Computed values

orthorhombic WMo (space group Cmmm, orthorhombic) by DFT (PBEsol) -> calculated band gap 0.00 eV
CaFe$_4$As$_{12}$ skutterudite by DFT (r2SCAN) -> calculated band gap 0.00 eV
Y2AsBi (space group P4/mmm) by hybrid DFT (HSE06) -> calculated band gap 0.00 eV
SmVO4 (space group I41/amd) by hybrid DFT (HSE06) (remark: 4f levels left out) -> calculated band gap 4.60 eV
Sr3Ga3N5 (space group P-1) by GW (G₀W₀@r²SCAN) -> calculated band gap 2.76 eV
Mg30FeSnO32 (space group P4/mmm) by r²SCAN+U -> calculated band gap 2.28 eV
hexagonal ZrTe (space group P$\bar{6}$m2, hexagonal) by hybrid DFT (HSE06) -> calculated band gap 0.00 eV
tetragonal MgZn$_3$S$_4$ (space group P$\bar{4}$m2, tetragonal) by N12-SX -> calculated band gap 3.78 eV [experiment: Zn0.75Mg0.25S (alloy, P63mc): band gap 3.95 eV (film, 300 K, optical transmission)]
monoclinic Cs$_2$ThCl$_8$ (space group C2/m, monoclinic) by hybrid DFT (HSE06) -> calculated band gap 4.40 eV
GdAcO3 (space group Pnma) by hybrid DFT (HSE06) -> calculated band gap 5.58 eV
cubic SrBaHfVO$_6$ (space group F$\bar{4}$3m, cubic), spins ferromagnetic by DFT-LDA -> calculated band gap 0.00 eV
(1 1 0) orthorhombic MgVO$_3$ surface (space group Cmcm, orthorhombic), 4.7 Å film by DFT-LDA -> calculated band gap 0.91 eV
cubic SnO$_2$ (space group Pa$\bar{3}$, cubic) by DD-RSH-CAM -> calculated band gap 3.57 eV [experiment: SnO2 (rutile, P42/mnm): band gap 3.8 eV (powder, UV-vis-NIR diffuse reflectance)]
In2Ga5PSb6 (space group R3m), on the lattice of In2Ga5PAs6 by DFT-LDA -> calculated band gap 0.00 eV
Rb3SbF6 (space group R3), +2% biaxial strain in the (0001) plane by hybrid DFT (HSE06) -> calculated band gap 5.78 eV
C12H4Cl4S4 (space group P21/c), at 2 GPa by DFT-LDA -> calculated band gap 2.03 eV
monoclinic C$_{12}$H$_8$F$_2$N$_2$ (space group P2$_1$/c, monoclinic) by hybrid DFT (HSE06) -> calculated band gap 3.10 eV
orthorhombic TiNbRu$_3$Al (space group Amm2, orthorhombic) by DFT (r2SCAN) -> calculated band gap 0.00 eV
orthorhombic Ba$_2$MgTe$_3$ (space group Pnma, orthorhombic) by r²SCAN+rVV10 -> calculated band gap 1.88 eV
tetragonal Sr$_2$AuSb (space group P4/mmm, tetragonal) by AM05 -> calculated band gap 0.00 eV
hexagonal NbTiGe (space group P$\bar{6}$2m, hexagonal) by hybrid DFT (HSE06) -> calculated band gap 0.00 eV
tetragonal Sr$_8$P$_5$Te (space group I$\bar{4}$, tetragonal) by r²SCAN+rVV10 -> calculated band gap 0.00 eV
trigonal KNaPdF$_6$ (space group P312, trigonal) by hybrid DFT (HSE06) -> calculated band gap 4.67 eV
LaRhSe3 (space group Pnma) by r²SCAN+rVV10 -> calculated band gap 0.39 eV